Simulation summary

r2SCAN+rVV10 gives VTe$_4$ [P4/nbm] an energy above the ground-state hull of 112 meV atom⁻¹, a cohesive energy of the solid of 3.21 eV atom⁻¹, an electronic DOS g(E$_F$) of 0.20 per eV per atom, an unrenormalized Sommerfeld coefficient γ$_0$ of 2.35 mJ/(mol K²), a crystallographic density D$_x$ of 6.57 g/cm3 and a ΔE$_f$ with SOC of -0.213 eV atom⁻¹.

DFT (r2SCAN) gives Ni$_4$Zn$_8$In [I4/mmm] an energy above the ground-state hull of 63 meV atom⁻¹, a cohesive energy of the solid of 2.67 eV atom⁻¹, an electronic DOS g(E$_F$) of 0.42 per eV per atom, an unrenormalized Sommerfeld coefficient γ$_0$ of 12.7 mJ/(mol K²) and a crystallographic density D$_x$ of 8.22 g/cm3.

DFT (r2SCAN) gives Ag$_8$Te [I4/mmm] an energy above the ground-state hull of 58 meV atom⁻¹, a cohesive energy of the solid of 2.78 eV atom⁻¹, an electronic DOS g(E$_F$) of 0.27 per eV per atom, an unrenormalized Sommerfeld coefficient γ$_0$ of 5.76 mJ/(mol K²), a crystallographic density D$_x$ of 9.84 g/cm3 and a ΔE$_f$ with SOC of 0.026 eV atom⁻¹.

r2SCAN+rVV10 gives CaIn$_2$Sb [P4/mmm] an energy above the ground-state hull of 91 meV atom⁻¹, a cohesive energy of the solid of 3.08 eV atom⁻¹, an electronic DOS g(E$_F$) of 0.40 per eV per atom, an unrenormalized Sommerfeld coefficient γ$_0$ of 3.76 mJ/(mol K²), a crystallographic density D$_x$ of 6.15 g/cm3 and a ΔE$_f$ with SOC of -0.503 eV atom⁻¹.

DFT (r2SCAN) predicts that Sr$_2$ZnSi$_3$ [Fmmm] has an energy above the ground-state hull of 0.0 meV atom⁻¹, a cohesive energy of the solid of 3.68 eV atom⁻¹, an electronic DOS g(E$_F$) of 0.39 per eV per atom, an unrenormalized Sommerfeld coefficient γ$_0$ of 5.58 mJ/(mol K²) and a crystallographic density D$_x$ of 3.89 g/cm3.

DFT (r2SCAN) predicts that MgRuIrSb [F$\bar{4}$3m] has an energy above the ground-state hull of 86 meV atom⁻¹, a cohesive energy of the solid of 4.68 eV atom⁻¹, an electronic DOS g(E$_F$) of 0.29 per eV per atom, an unrenormalized Sommerfeld coefficient γ$_0$ of 2.68 mJ/(mol K²), a crystallographic density D$_x$ of 11.75 g/cm3 and a ΔE$_f$ with SOC of -0.242 eV atom⁻¹.

DFT (r2SCAN) gives LaNiSi [P$\bar{6}$m2] an energy above the ground-state hull of 35 meV atom⁻¹, a cohesive energy of the solid of 5.14 eV atom⁻¹, an electronic DOS g(E$_F$) of 0.73 per eV per atom, an unrenormalized Sommerfeld coefficient γ$_0$ of 5.16 mJ/(mol K²) and a crystallographic density D$_x$ of 6.07 g/cm3. Measurements on LaNiSi (I41md) find a Sommerfeld coefficient of 8.88 mJ/(mol K²) (from the normal-state heat capacity, on a polycrystal).

DFT (r2SCAN) predicts that ZrNbNiP [P21/m] has an energy above the ground-state hull of 58 meV atom⁻¹, a cohesive energy of the solid of 5.96 eV atom⁻¹, an electronic DOS g(E$_F$) of 0.68 per eV per atom, an unrenormalized Sommerfeld coefficient γ$_0$ of 6.44 mJ/(mol K²) and a crystallographic density D$_x$ of 7.32 g/cm3.

DFT (r2SCAN) gives Ni$_3$TiS$_4$ [P$\bar{4}$3m] an energy above the ground-state hull of 115 meV atom⁻¹, a cohesive energy of the solid of 4.54 eV atom⁻¹, an electronic DOS g(E$_F$) of 0.33 per eV per atom, an unrenormalized Sommerfeld coefficient γ$_0$ of 6.24 mJ/(mol K²) and a crystallographic density D$_x$ of 3.91 g/cm3.

DFT (r2SCAN) predicts that Ca$_4$AuZn$_2$ [I4/mmm] has an energy above the ground-state hull of 101 meV atom⁻¹, a cohesive energy of the solid of 2.43 eV atom⁻¹, an electronic DOS g(E$_F$) of 0.60 per eV per atom, an unrenormalized Sommerfeld coefficient γ$_0$ of 9.87 mJ/(mol K²), a crystallographic density D$_x$ of 4.20 g/cm3 and a ΔE$_f$ with SOC of -0.331 eV atom⁻¹.

DFT (r2SCAN) predicts that TaIr$_2$Zn [Pmmm] has an energy above the ground-state hull of 59 meV atom⁻¹, a cohesive energy of the solid of 6.50 eV atom⁻¹, an electronic DOS g(E$_F$) of 0.41 per eV per atom, an unrenormalized Sommerfeld coefficient γ$_0$ of 3.88 mJ/(mol K²), a crystallographic density D$_x$ of 17.65 g/cm3 and a ΔE$_f$ with SOC of -0.573 eV atom⁻¹.

DFT (r2SCAN) predicts that La$_2$Pd$_6$Al [P$\bar{3}$m1] has an energy above the ground-state hull of 11 meV atom⁻¹, a cohesive energy of the solid of 4.89 eV atom⁻¹, an electronic DOS g(E$_F$) of 0.26 per eV per atom, an unrenormalized Sommerfeld coefficient γ$_0$ of 5.58 mJ/(mol K²) and a crystallographic density D$_x$ of 9.16 g/cm3.

DFT (r2SCAN) gives SrIrGa$_2$ [R$\bar{3}$m] an energy above the ground-state hull of 31 meV atom⁻¹, a cohesive energy of the solid of 4.27 eV atom⁻¹, an electronic DOS g(E$_F$) of 0.37 per eV per atom, an unrenormalized Sommerfeld coefficient γ$_0$ of 3.44 mJ/(mol K²), a crystallographic density D$_x$ of 7.97 g/cm3 and a ΔE$_f$ with SOC of -0.611 eV atom⁻¹.

DFT (r2SCAN) predicts that Co$_2$Ni$_5$Pd [Immm] has an energy above the ground-state hull of 94 meV atom⁻¹, a cohesive energy of the solid of 4.53 eV atom⁻¹, an electronic DOS g(E$_F$) of 1.07 per eV per atom, an unrenormalized Sommerfeld coefficient γ$_0$ of 20.08 mJ/(mol K²) and a crystallographic density D$_x$ of 9.53 g/cm3.

DFT (r2SCAN) predicts that LaGaSnGe [Pmmm] has an energy above the ground-state hull of 148 meV atom⁻¹, a cohesive energy of the solid of 3.97 eV atom⁻¹, an electronic DOS g(E$_F$) of 0.42 per eV per atom, an unrenormalized Sommerfeld coefficient γ$_0$ of 3.96 mJ/(mol K²), a crystallographic density D$_x$ of 6.98 g/cm3 and a ΔE$_f$ with SOC of -0.498 eV atom⁻¹.

DFT (r2SCAN) predicts that Eu$_3$SbO$_6$ [R$\bar{3}$] has an energy above the ground-state hull of 2 meV atom⁻¹, a cohesive energy of the solid of 5.40 eV atom⁻¹, an electronic DOS g(E$_F$) of 1.20 per eV per atom, an unrenormalized Sommerfeld coefficient γ$_0$ of 28.3 mJ/(mol K²), a crystallographic density D$_x$ of 7.14 g/cm3 and a ΔE$_f$ with SOC of -2.792 eV atom⁻¹.

DFT (r2SCAN) gives PtCuAg [I4mm] an energy above the ground-state hull of 74 meV atom⁻¹, a cohesive energy of the solid of 4.20 eV atom⁻¹, an electronic DOS g(E$_F$) of 0.35 per eV per atom, an unrenormalized Sommerfeld coefficient γ$_0$ of 2.49 mJ/(mol K²), a crystallographic density D$_x$ of 13.88 g/cm3 and a ΔE$_f$ with SOC of -0.035 eV atom⁻¹.

DFT (r2SCAN) gives CaZnF$_5$ [C2/c] an energy above the ground-state hull of 67 meV atom⁻¹, a cohesive energy of the solid of 4.01 eV atom⁻¹, an electronic DOS g(E$_F$) of 0.23 per eV per atom, an unrenormalized Sommerfeld coefficient γ$_0$ of 3.85 mJ/(mol K²) and a crystallographic density D$_x$ of 3.34 g/cm3.

DFT (r2SCAN) predicts that V$_4$GeAsN$_2$ [P$\bar{6}$m2] has an energy above the ground-state hull of 103 meV atom⁻¹, a cohesive energy of the solid of 5.21 eV atom⁻¹, an electronic DOS g(E$_F$) of 0.60 per eV per atom, an unrenormalized Sommerfeld coefficient γ$_0$ of 11.36 mJ/(mol K²) and a crystallographic density D$_x$ of 6.62 g/cm3.

r2SCAN+U gives Ba$_3$FeRu$_2$O$_9$ [P6$_3$/mmc] an energy above the ground-state hull of 0.0 meV atom⁻¹, an electronic DOS g(E$_F$) of 0.22 per eV per atom, an unrenormalized Sommerfeld coefficient γ$_0$ of 7.7 mJ/(mol K²) and a crystallographic density D$_x$ of 6.70 g/cm3.

DFT (r2SCAN) predicts that BaSrPd$_3$P$_3$ [Immm] has an energy above the ground-state hull of 20 meV atom⁻¹, a cohesive energy of the solid of 4.27 eV atom⁻¹, an electronic DOS g(E$_F$) of 0.29 per eV per atom, an unrenormalized Sommerfeld coefficient γ$_0$ of 5.44 mJ/(mol K²) and a crystallographic density D$_x$ of 6.63 g/cm3.

DFT (r2SCAN) gives Y$_5$Mn$_2$C$_7$ [Cmmm] an energy above the ground-state hull of 61 meV atom⁻¹, a cohesive energy of the solid of 6.11 eV atom⁻¹, an electronic DOS g(E$_F$) of 0.15 per eV per atom, an unrenormalized Sommerfeld coefficient γ$_0$ of 4.9 mJ/(mol K²) and a crystallographic density D$_x$ of 5.34 g/cm3.

DFT (r2SCAN) predicts that Hf2ZrFe4As4 [Pm] has an energy above the ground-state hull of 86 meV atom⁻¹, a cohesive energy of the solid of 5.01 eV atom⁻¹, an electronic DOS g(E$_F$) of 0.27 per eV per atom, an unrenormalized Sommerfeld coefficient γ$_0$ of 7.0 mJ/(mol K²), a crystallographic density D$_x$ of 8.82 g/cm3 and a ΔE$_f$ with SOC of -0.601 eV atom⁻¹.

DFT (r2SCAN) predicts that MoFe4Ru [F-43m] has an energy above the ground-state hull of 150 meV atom⁻¹, a cohesive energy of the solid of 4.96 eV atom⁻¹, an electronic DOS g(E$_F$) of 1.11 per eV per atom, an unrenormalized Sommerfeld coefficient γ$_0$ of 15.72 mJ/(mol K²) and a crystallographic density D$_x$ of 9.23 g/cm3.